Calculated properties

| compound | symmetry | case | functional | remark | result | measured |
|---|---|---|---|---|---|---|
| ordered Ba0.5Sr0.5Sn3 | R-3m | - | DFT-r2SCAN | - | worst-axis resistivity scaling figure of merit ρ0 × λ 30.4 ×10⁻¹⁶ Ω m² | - |
| PdGeO4 | C2/m | - | r2SCAN+rVV10 | - | Pd 4d PDOS per atom integrated over occupied states 7.9; normalized first moment of the occupied Pd 4d projected density of states about the VBM -3.59 eV; Ge 4s PDOS per atom integrated over occupied states 0.7; normalized first moment of the occupied Ge 4s projected density of states about the VBM -7.27 eV; Ge 4p PDOS per atom integrated over occupied states 0.9; normalized first moment of the occupied Ge 4p projected density of states about the VBM -4.63 eV | - |
| SrVCoP2 | I-4m2 | (100) surface plane, 5.7-Å-thick slab | WC | - | N(E) within ~0.2 eV of EF 0.624 states/eV per atom; spin polarisation in the vicinity of the Fermi level 36.25 %; largest local spin magnetic moment μ_spin 2.063 μ_B | - |
| Li2SrGeS4 | I-42m | - | DFT-r2SCAN | signs depend on the cell's orientation | lattice-mediated part of the Pockels coefficient r63 0.34 pm/V; lattice-mediated part of the Pockels coefficient r41 0.02 pm/V | - |
| Ag2RuF6 | P42/mnm | - | DFT-r2SCAN | - | paramagnetic Curie–Weiss temperature -0.003 K | - |
| TiTaN | Pnma | - | DFT-HSE06 | - | calculated energy gap 0.00 eV | - |
| Li3Sr2IrO6 | P-1 | - | DFT-r2SCAN | - | shortest Li–O bond length 1.91 Å; shortest Ir–O bond length 1.94 Å; shortest Sr–O bond length 2.45 Å | - |
| NaBrO3 | P213 | - | rev-vdW-DF2 | - | elastic modulus C33 61.4 GPa; elastic modulus C44 16.9 GPa; elastic modulus C66 16.9 GPa | C44 = 15.1 GPa (298 K, ultrasonic pulse superposition) |